Calculated properties

L10 PdNi, double counting: fixed, kelvin: 600 by PBEsol+DMFT at 600 K with a fixed double counting, paramagnetic => paramagnetic DMFT band gap 0.0 eV, ratio of the DMFT effective mass to the band mass 2.2, Sommerfeld constant per formula unit calculated within DMFT 30.7 mJ/(mol K²), largest long-lived local moment along one axis in paramagnetic DMFT 0.5 μ_B, maximum root-mean-square z component of the instantaneous local moment in DMFT 1.07 μ_B
Ga2Ir3Fe3 in P4/mmm, double counting: fixed, kelvin: 600 by PBEsol+DMFT at 600 K with a fixed double counting, paramagnetic => paramagnetic DMFT band gap 0.0 eV, largest long-lived local moment along one axis in paramagnetic DMFT 2.6 μ_B, maximum root-mean-square z component of the instantaneous local moment in DMFT 2.80 μ_B
Co4KO8 in I4/m, double counting: following, kelvin: 600 by PBEsol+DMFT at 600 K, paramagnetic => paramagnetic DMFT band gap 0.0 eV, ratio of the DMFT effective mass to the band mass 1.9, Sommerfeld constant per formula unit calculated within DMFT 98.9 mJ/(mol K²), largest long-lived local moment along one axis in paramagnetic DMFT 0.5 μ_B, maximum root-mean-square z component of the instantaneous local moment in DMFT 1.46 μ_B
Al6Fe6Y in Immm, double counting: fixed, kelvin: 600 by PBEsol+DMFT at 600 K with a fixed double counting, paramagnetic => paramagnetic DMFT band gap 0.0 eV, largest long-lived local moment along one axis in paramagnetic DMFT 1.5 μ_B, maximum root-mean-square z component of the instantaneous local moment in DMFT 2.19 μ_B
Co5Ga3 in Immm, double counting: fixed, kelvin: 600 by PBEsol+DMFT at 600 K with a fixed double counting, paramagnetic => paramagnetic DMFT band gap 0.0 eV, ratio of the DMFT effective mass to the band mass 2.9, Sommerfeld constant per formula unit calculated within DMFT 96.1 mJ/(mol K²), largest long-lived local moment along one axis in paramagnetic DMFT 1.1 μ_B, maximum root-mean-square z component of the instantaneous local moment in DMFT 1.66 μ_B
VO2(B) in C2/m, j: 0.3, double counting: fixed, kelvin: 600 by PBEsol+DMFT at 600 K with J = 0.3 eV and a fixed double counting, paramagnetic => paramagnetic DMFT band gap 0.0 eV, ratio of the DMFT effective mass to the band mass 2.6, Sommerfeld constant per formula unit calculated within DMFT 24.3 mJ/(mol K²), largest long-lived local moment along one axis in paramagnetic DMFT 0.9 μ_B, maximum root-mean-square z component of the instantaneous local moment in DMFT 1.61 μ_B [experiment: VO2 (C2/m): band gap = 0.6 eV (give or take 0.1, in a phase that strain holds, at an unstated temperature, by infrared spectroscopy and ellipsometry, on a twinned crystal)]
NiCr in P4/mmm, double counting: fixed, kelvin: 600 by PBEsol+DMFT at 600 K with a fixed double counting, paramagnetic => paramagnetic DMFT band gap 0.0 eV, ratio of the DMFT effective mass to the band mass 1.8, Sommerfeld constant per formula unit calculated within DMFT 13.4 mJ/(mol K²), largest long-lived local moment along one axis in paramagnetic DMFT 0.9 μ_B, maximum root-mean-square z component of the instantaneous local moment in DMFT 2.30 μ_B
FeCrHf2Ge2 in P21/m, double counting: fixed, kelvin: 600 by PBEsol+DMFT at 600 K with a fixed double counting, paramagnetic => paramagnetic DMFT band gap 0.0 eV, local magnetic moment at long times in dynamical mean-field theory 1.6 μ_B, instantaneous local moment (DFT+DMFT) 2.62 μ_B
Mn2Mg2CsAs3 in P4mm, double counting: following, kelvin: 600 by PBEsol+DMFT at 600 K, paramagnetic => paramagnetic DMFT band gap 1.0 eV, largest long-lived local moment along one axis in paramagnetic DMFT 4.7 μ_B, maximum root-mean-square z component of the instantaneous local moment in DMFT 4.70 μ_B
FeLi2N2 in Ibam, double counting: following, kelvin: 600 by PBEsol+DMFT at 600 K, paramagnetic => paramagnetic DMFT band gap 0.0 eV, ratio of the DMFT effective mass to the band mass 2.2, Sommerfeld constant per formula unit calculated within DMFT 14.1 mJ/(mol K²), largest long-lived local moment along one axis in paramagnetic DMFT 1.2 μ_B, maximum root-mean-square z component of the instantaneous local moment in DMFT 2.15 μ_B
GaPt2Fe7 in Cmmm, double counting: fixed, kelvin: 600 by PBEsol+DMFT at 600 K with a fixed double counting, paramagnetic => paramagnetic DMFT band gap 0.0 eV, largest long-lived local moment along one axis in paramagnetic DMFT 2.4 μ_B, maximum root-mean-square z component of the instantaneous local moment in DMFT 2.72 μ_B
CuO in I4/mmm, double counting: following, kelvin: 600 by PBEsol+DMFT at 600 K, paramagnetic => paramagnetic DMFT band gap 1.5 eV, largest long-lived local moment along one axis in paramagnetic DMFT 0.8 μ_B, maximum root-mean-square z component of the instantaneous local moment in DMFT 0.93 μ_B
Ni2CsTe2 in I4/mmm, double counting: fixed, kelvin: 600 by PBEsol+DMFT at 600 K with a fixed double counting, paramagnetic => paramagnetic DMFT band gap 0.0 eV, ratio of the DMFT effective mass to the band mass 1.8, Sommerfeld constant per formula unit calculated within DMFT 24.1 mJ/(mol K²), largest long-lived local moment along one axis in paramagnetic DMFT 0.3 μ_B, maximum root-mean-square z component of the instantaneous local moment in DMFT 1.02 μ_B
V2SiO4 in Fd-3m, double counting: following, kelvin: 600 by PBEsol+DMFT at 600 K, paramagnetic => paramagnetic DMFT band gap 2.3 eV, largest long-lived local moment along one axis in paramagnetic DMFT 2.9 μ_B, maximum root-mean-square z component of the instantaneous local moment in DMFT 2.95 μ_B
NiCo2Si in F-43m, double counting: fixed, kelvin: 600 by PBEsol+DMFT at 600 K with a fixed double counting, paramagnetic => paramagnetic DMFT band gap 0.0 eV, ratio of the DMFT effective mass to the band mass 3.8, Sommerfeld constant per formula unit calculated within DMFT 109.5 mJ/(mol K²), largest long-lived local moment along one axis in paramagnetic DMFT 1.4 μ_B, maximum root-mean-square z component of the instantaneous local moment in DMFT 1.76 μ_B
K2NiF4-type FeSr2O4, double counting: following, kelvin: 600 by PBEsol+DMFT at 600 K, paramagnetic => paramagnetic DMFT band gap 0.0 eV, largest long-lived local moment along one axis in paramagnetic DMFT 3.8 μ_B, maximum root-mean-square z component of the instantaneous local moment in DMFT 3.93 μ_B